DFT results

Task: estimate the r2SCAN+rVV10 result for SrLaZnInSe$_{5}$ in Cmc2$_{1}$, No. 36.
Answer: mean atomic volume 25.1 Å³/atom

Q: What does r2SCAN give for Th$_{4}$Pa$_{3}$Rh$_{3}$ in P6$_{3}$mc, No. 186?
A: The mean atomic volume is 25.8 Å³/atom.

Q: What does r2SCAN give for MgCo$_{7}$ in Im$\bar{3}$m, No. 229?
A: The mean atomic volume is 11.5 Å³/atom.

Q: What does r2SCAN give for LaSbS in P4/nmm, No. 129?
A: The mean atomic volume is 26.6 Å³/atom.

Q: What does PBE give for LuNi$_{4}$In in F$\bar{4}$3m, No. 216?
A: The mean atomic volume is 14.3 Å³/atom.

Q: What does PBEsol give for anhydrite (calcium sulfate) in Cmcm, No. 63?
A: The mean atomic volume is 12.6 Å³/atom.
Measurements on CaSO4 (Cmcm) find a volume of 12.63 Å³/atom (diffraction).

Task: estimate the r2SCAN+rVV10 result for PbCl$_{2}$ (lead chloride) in Fm$\bar{3}$m, No. 225.
Answer: mean atomic volume 28.1 Å³/atom
In the lab, PbCl2 (Pnma) shows a volume of 25.91 Å³/atom (diffraction).

Q: What does r2SCAN+rVV10 give for KH$_{2}$SI in Pmma, No. 51?
A: The mean atomic volume is 29.4 Å³/atom.

Task: estimate the AM05 result for α-titanium in P6$_{3}$/mmc, No. 194 (under 4.5 GPa pressure).
Answer: mean atomic volume 16.3 Å³/atom
Experiment gives Ti (P63/mmc) at ambient pressure a volume of 17.66 Å³/atom (diffraction).

Q: What does PBEsol give for cubic Laves phase HfNi$_{2}$?
A: The mean atomic volume is 13.2 Å³/atom.
When it is measured, the volume is 13.72 Å³/atom (diffraction).

Task: estimate the PBE result for Tm$_{3}$NiGe$_{4}$ in R3, No. 146.
Answer: mean atomic volume 20.6 Å³/atom

Task: estimate the PBE result for In$_{2}$GaAs$_{3}$ in I$\bar{4}$m2, No. 119.
Answer: mean atomic volume 27.7 Å³/atom